Within optB86b-vdW, cubic Br₆Rb₂Sn is found to have a ΔHf of -1.25 eV atom⁻¹.

RuSc₄Te (#11) was studied in r2SCAN meta-GGA, where its ΔHf equals -0.62 eV atom⁻¹.

IrScSi₂ (#62) was studied in r2SCAN meta-GGA, where its ΔHf equals -0.94 eV atom⁻¹.

Within r2SCAN meta-GGA, B₂Nb₂Ru (#128) is found to have a ΔHf of -0.69 eV atom⁻¹.

Within r2SCAN meta-GGA, Cr₂MnV (#139) is found to have a ΔHf of -0.09 eV atom⁻¹.

MoO₁₆P₄Y₃ (#1) was studied in r2SCAN meta-GGA, where its ΔHf equals -2.94 eV atom⁻¹.

Within r2SCAN meta-GGA, AlMn₃Si₂ (#99) is found to have a ΔHf of -0.24 eV atom⁻¹.

ordered Mg₀.₁₂₅Cd₀.₈₇₅O (#156) was studied in r2SCAN meta-GGA, where its ΔHf equals -1.38 eV atom⁻¹.

Within revPBE+D3, zircon-type BiO₄V is found to have a ΔHf of -1.87 eV atom⁻¹.

Within r2SCAN meta-GGA, CsVS2 (C2/c) is found to have a ΔHf of -1.36 eV atom⁻¹.

Ag₂Lu₂O₅Se₂Sr₃ (#139) was studied in r2SCAN meta-GGA, where its ΔHf equals -2.58 eV atom⁻¹.

Pd₂RuY₅ (#55) was studied in r2SCAN meta-GGA, where its ΔHf equals -0.58 eV atom⁻¹.

Cu₂IrLa₈ (#12) was studied in r2SCAN meta-GGA, where its ΔHf equals -0.21 eV atom⁻¹.

Ba₄InO (#88) was studied in vdW-DF (remark: doubtful: it includes the strain energy of another functional's geometry), where its ΔHf equals -1.06 eV atom⁻¹.

Within HSE06 hybrid DFT, FeKO₂ (#33) is found to have a ΔHf of -1.78 eV atom⁻¹. As measured, FeKO2 (Pbca) has a formation enthalpy of -691 kJ/mol (298 K, thermochemical tables).

BaInP (#194) was studied in rev-vdW-DF2 (remark: doubtful: it includes the strain energy of another functional's geometry), where its ΔHf equals -0.56 eV atom⁻¹.